Computed values

r2SCAN+rVV10 run on RaAuAmSe3 (Cmcm) finished: intraband plasma frequency = 1.43 eV, root-mean-square Fermi velocity = 1.96 ×10⁵ m/s, product of resistivity and mean free path = 53.3 ×10⁻¹⁶ Ω m², ħω_p,min = 0.76 eV, highest plasma frequency ω_p in any direction = 2.07 eV, resistivity × MFP along the best axis = 27.6 ×10⁻¹⁶ Ω m²
DFT (r2SCAN) run on Li2CuTaS4 (Pmn21) finished: energy above the ground-state hull = 41 meV per atom, cohesion energy = 4.48 eV/atom, D_calc = 3.89 g cm⁻³, spin-orbit-corrected formation energy per atom = -1.123 eV/atom
r2SCAN shifted to the HSE06 gap run on Ag3CuO2 (R-3m) finished: zero-frequency electronic refractive index = 2.48, clamped-ion dielectric permittivity ε(∞) = 6.13, n(589 nm) = 2.68, long-wavelength refractive-index anisotropy = 0.009, birefringence Δn at 589 nm = 0.072, direct optical absorption onset E_onset at 1 μm⁻¹ = 1.92 eV
DFT (r2SCAN) run on Rh5Pt (P4/mmm) finished: DOS at the Fermi level (SOC included) = 1.34 per eV per atom, atomisation energy per atom including spin-orbit effects = 5.25 eV/atom
r2SCAN+U+rVV10 run on CsAgV2Cl8 (P-3) finished: NN V–Cl separation = 2.23 Å, NN Ag–Cl separation = 2.71 Å, NN Cs–Cl separation = 3.70 Å
PET-OMATPES (a learned potential that was trained on r2SCAN), at its own relaxed structure and not DFT's run on alpha-yttrium trialuminide finished: atomic volume = 19.6 Å3/atom
r2SCAN and r2SCAN+rVV10 run on ScI3 (scandium iodide) (R-3) finished: clamped-ion dielectric permittivity ε(∞) = 4.94, ionic permittivity = 3.43, refractive index = 2.22, optical birefringence = 0.197, sub-gap reflectivity R = 0.144, electronic polarizability volume = 20.5 Å³ per formula unit
DFT (r2SCAN) run on Ti6CoCu (I4/mmm), (100)-oriented surface, 8.4 Å film finished: nearest-neighbor distance averaged over all atoms = 2.541 Å, height difference between the highest and lowest nuclei in the film = 6.290 Å, shortest interatomic contact = 2.357 Å
DFT (PBEsol) run on HfZrCTe (P-6m2) finished: density of electronic states g(E) within roughly 0.2 eV on either side of the Fermi level = 0.224 states/eV per atom, modulus of rigidity (Hill average) = 104.4 GPa, E_Hill = 254.9 GPa, c11 = 268.7 GPa, c12 = 79.43 GPa, c13 = 96.26 GPa
DFT (r2SCAN) run on GeSi7O16 (P3121) finished: Ge-projected ⟨ω_ph⟩ = 311 cm⁻¹, Si-projected ⟨ω_ph⟩ = 605 cm⁻¹, O-projected ⟨ω_ph⟩ = 540 cm⁻¹
PET-MAD-S 1.6 (machine-learned potential) run on ScInSe2 (P-3m1), on the lattice of ScInTe2 finished: B_0 = 21 GPa
DFT (r2SCAN) run on RbLiZnS2 (I-4m2) finished: electron effective mass in the ab plane = 0.26 m_0, electron effective mass along c = 0.36 m_0
r2SCAN+SOC run on C12H8Br2N2O2Ru (Pc) finished: valence-band spin splitting = 5 meV, valence-band linear Rashba/Dresselhaus spin-splitting coefficient = 0.07 eV Å, spin-orbit-induced spin splitting in the conduction band = 0.00 meV
DFT (r2SCAN) run on MgIn2Ge3O10 (Amm2) finished: D_calc = 5.08 g cm⁻³, energy relative to competing phases = 103 meV per atom, cohesion energy = 4.78 eV/atom
DFT (r2SCAN) run on WMoRuPt (Pmmm) finished: ΔH_f = -0.18 eV/atom
r2SCAN+rVV10 run on Sr2SnTe3 (Immm) finished: elastic stiffness constant C44 = 13.5 GPa, elastic stiffness constant C55 = 45.1 GPa, elastic stiffness constant C66 = 13.5 GPa
HSE03 run on Mo2SSe2Te (P3m1), +3% biaxial strain in the (0001) plane finished: computed electronic band gap = 0.21 eV
DFT (r2SCAN) run on YCoRu2Ga4 (R-3m) finished: NN Co–Ga separation = 2.43 Å, NN Ru–Ga separation = 2.50 Å, NN Y–Ga separation = 2.98 Å
r2SCAN+rVV10 run on C32H26N2 (P-1) finished: energy above the ground-state hull = 190 meV per atom, cohesion energy = 5.25 eV/atom, D_calc = 1.30 g cm⁻³
r2SCAN+U run on ZnFeSiO4 (Cmcm) finished: V_zz at the Zn nucleus = 7.36 ×10²¹ V/m², EFG asymmetry parameter η at the Zn site = 0.96, absolute value of the nuclear quadrupole coupling constant of zinc = 21.7 MHz, highest-frequency Zn NQR line = 5.78 MHz, V_zz at the Fe nucleus = 16.2 ×10²¹ V/m², EFG asymmetry parameter η at the Fe site = 0.49
r2SCAN+rVV10 run on Sr2LaIr (Amm2) finished: real part ε_1 of the complex permittivity for 633 nm light = -1.8, imaginary dielectric function ε_2(633 nm) = 15
r2SCAN+rVV10 run on Rb2CuBr3 (Pnma) finished: valence-band separation E_v1 − E_v2 = 0.00 eV
PBE+U run on NaCr3O6 (Cc) finished: largest single-site spin moment (m_max) = 2.930 μB
DFT (r2SCAN) run on TiTaMoIr (F-43m) finished: modulus of rigidity = 123 GPa, Young's modulus = 317 GPa, Poisson's ratio = 0.29, D_calc = 13.7 g cm⁻³, bulk modulus −V(∂P/∂V) = 250 GPa, universal elastic anisotropy index = 0.31
r2SCAN with HSE06 band edges run on scheelite-type potassium pertechnetate (I41/a), Mo_Tc (remark: further charges may be stable) finished: FWHM at 300 K of the luminescence from electron capture by a centre of charge 0 = 0.61 eV
r2SCAN+rVV10 run on LaCdSb2 (P4/nmm), (112)-oriented surface finished: γ_surf = 0.53 J/m²
hybrid DFT (HSE06) run on CsNiInF6 (Imma) finished: computed smallest direct band-gap energy E_g,dir = 4.82 eV
r2SCAN+SOC run on KAg3Se2 (C2/m) finished: valence-band spin splitting = 0.00 meV, valence-band linear Rashba/Dresselhaus spin-splitting coefficient = 0.00 eV Å, spin-orbit-induced spin splitting in the conduction band = 0.00 meV, spin-splitting coefficient α_CB = 0.00 eV Å
rVV10 run on 3R-zirconium dichloride finished: atomic volume = 21.9 Å3/atom [observed: volume 21.33 Å³/atom (diffraction)]
DFT (PBEsol) run on MgCd2Se3 (P-3m1), on the lattice of MgCd2S3 (remark: doubtful: the gap is so narrow that the bands may be crossed or inverted) finished: computed electronic band gap = 0.11 eV
DFT (r2SCAN) run on Mo2N (dimolybdenum nitride) (Pmmn) finished: reflectivity at 450 nm = 57 %, reflectivity at 550 nm = 55 %, reflectivity at 633 nm = 54 %, reflectivity at 650 nm = 55 %
hybrid DFT (HSE06) run on barite-type lead sulfate, (001)-oriented surface, terminated by 2 O over S, from the bulk band edges finished: surface ionization potential = 8.12 eV